In the laboratory, K2TiCl6 (Fm-3m, 36 atoms per cell, diffraction) shows a cell volume of 938.9 Å³. According to lab measurements, GdIr2 (C15 Cu2Mg type, Fd-3m, 24 atoms per cell) has a cell volume of 430.4 Å³. In the laboratory, Cu (fcc, Fm-3m, 4 atoms per cell, 293 K, printed as angstrom, probably old kX scale) shows a cell volume of 46.95 Å³. According to lab measurements, C6H4Cl5NSTe2 (P-1, 38 atoms per cell, 296 K, diffraction) has a cell volume of 690.2 Å³. According to lab measurements, EuRu2As2 (I4/mmm, 10 atoms per cell, polycrystal, powder XRD) has a cell volume of 187.6 Å³. According to lab measurements, CsMn4Cl9 (I41/a, Z = 4, single crystal, single-crystal X-ray diffraction) has a cell volume of 1388 Å³. In the laboratory, EuZn (CsCl type, Pm-3m, 2 atoms per cell, 298 K) shows a cell volume of 55.22 Å³. According to lab measurements, C7H4Ag2O6S (P-1, 40 atoms per cell, 295 K, diffraction) has a cell volume of 456.6 Å³. In the laboratory, WSi2 (C11b, I4/mmm, 6 atoms per cell) shows a cell volume of 79.97 Å³. In the laboratory, BaBe2B2O6 (Fddd, 88 atoms per cell, diffraction) shows a cell volume of 958.4 Å³. In the laboratory, C5H4N (P21/c, 40 atoms per cell, 100 K, diffraction) shows a cell volume of 426.6 Å³. In the laboratory, BaTiO3 (Amm2, Z = 2, diffraction) shows a cell volume of 128.5 Å³. In the laboratory, NaSn2As2 (R-3m, hexagonal axes, 15 atoms per cell, diffraction) shows a cell volume of 383.3 Å³. In the laboratory, YAl3(BO3)4 (R32, hexagonal axes, 60 atoms per cell, single crystal) shows a cell volume of 541.9 Å³. In the laboratory, YbAgGe (ZrNiAl type, P-62m, 9 atoms per cell, 298 K) shows a cell volume of 178.2 Å³. In the laboratory, Pr(P3O9)(H2O)3 (P-6, 22 atoms per cell) shows a cell volume of 240 Å³. According to lab measurements, CaMn3V4O12 (Im-3, Z = 2, powder, X-ray diffraction) has a cell volume of 406.6 Å³. In the laboratory, Th2N2Se (P-3m1, 5 atoms per cell, X-ray diffraction) shows a cell volume of 100.6 Å³. According to lab measurements, Tl2HgSnS4 (I-42m, 16 atoms per cell, X-ray diffraction) has a cell volume of 413.6 Å³. In the laboratory, LaOCl (PbFCl type, P4/nmm, Z = 2) shows a cell volume of 115.9 Å³. In the laboratory, C4H5O4N5 (Pc, Z = 2, 170 K, diffraction) shows a cell volume of 355.3 Å³. In the laboratory, Eu2Si3Ag (Fddd, 96 atoms per cell, diffraction) shows a cell volume of 2194 Å³. According to lab measurements, Ca3CoIrO6 (R-3c, hexagonal axes, Z = 6, powder, 295 K, Powder X-ray diffraction) has a cell volume of 790.1 Å³. In the laboratory, CsCrF4 (hexagonal, P-62m, Z = 3, 298 K, X-ray diffraction) shows a cell volume of 311.1 Å³.